DFT results

With r2SCAN+rVV10, we obtain for amorphous Ge36As21Te27S16 (remark: a learned potential made the glass) a volumetric mass density of 4.845 g/cc, a Young's modulus (Y) of 30.828 GPa, a mean number of nearest neighbours of 2.940, a mean bond length of 2.516 angstrom and a formation energy E_f of -0.003 eV per atom.
With r2SCAN+rVV10, we obtain for CaInBi2 (P4/mmm) a mean atomic volume of 29 Å³/atom.
As measured, SiH3I (P21/c) at ambient pressure has a volume of 19.59 Å³/atom (diffraction). With HSE06+D3, we obtain for SiH3I (Pmn21) (at 3 GPa) a mean atomic volume of 16 Å³/atom.
Calculations on FeCr(PO4)2 (P21/m) with HSE yield a calculated bandgap energy of 3.4 eV.
Calculations on CaSnO3 (Pnma) with r2SCANh yield a heat of formation of -2.5 eV per atom.
Calculations on p-type carriers in Ba5Nb2O9(O2) (C2/c) with HSE06 + SOC yield a Seebeck coefficient S at room temperature and doping concentration 1e+18 cm⁻³ of 657 μV K⁻¹, a Seebeck coefficient S at room temperature and doping concentration 1e+19 cm⁻³ of 459 μV K⁻¹, a Seebeck coefficient S at room temperature and doping concentration 1e+20 cm⁻³ of 261 μV K⁻¹ and a Seebeck coefficient S at room temperature and doping concentration 1e+21 cm⁻³ of 71 μV K⁻¹.
Calculations on an ordered Hf1.5Ti0.5N(001) slab (Amm2) (outermost layer Hf, subsurface Hf2N) with r²SCAN yield a work function Φ of 3.5 eV.
With r2SCAN+rVV10, we obtain for In4AlAs2Sb3 (Cm) a mean atomic volume of 31 Å³/atom.
Calculations on Pt2AgAu (P2/m) with SevenNet-0 (machine-learned potential) yield a lowest ω_opt(Γ) (< 0 if imaginary) of 46.39 1/cm.
With HSE, we obtain for Pt2SbTe2 (P63/mmc) a calculated band gap with SOC of 0.00 eV.
Calculations on CrHfF6 (I4/mmm) with r2SCAN + SOC yield an anisotropy constant K of 0.71 MJ/m³ and a magnetocrystalline anisotropy (MCA) of 0.62 meV per magnetic atom.
With r2SCAN+rVV10, we obtain for amorphous La46Hf31Al23 oxide (remark: a learned potential made the glass; this method failed its lab check; its conductivities tend to be low) an Allen–Feldman thermal conductivity κAF at T = 600 K of 0.851 W m⁻¹ K⁻¹.
Calculations on BiSb3S3Te3 (Pm) with PET-MAD-S 1.6 (machine-learned potential) (remark: doubtful: it includes the strain energy of another functional's geometry) yield a heat of formation of -0.2 eV per atom.
With r2SCAN+U, we obtain for CuCoPdO4 (Imma) a 3d orbital population per Cu atom (occupied states) of 9.7, an occupied Cu 3d band center relative to the valence band maximum of -1.25 eV, a 3d orbital population per Co atom (occupied states) of 7.2, an occupied Co 3d band center relative to the valence band maximum of -2.70 eV, a 4d orbital population per Pd atom (occupied states) of 8.0 and an occupied Pd 4d band center relative to the valence band maximum of -4.21 eV.
With r²SCAN, we obtain for AlCrV2O6 (R3) a molecular-field ordering temperature of 325 K and an asymptotic Curie temperature of -130 K.
Calculations on SrCeP2 (R-3m) with r2SCAN+rVV10 yield a P-site Vzz of 0.75 ×10²¹ V/m² and a ηQ(P) of 0.00.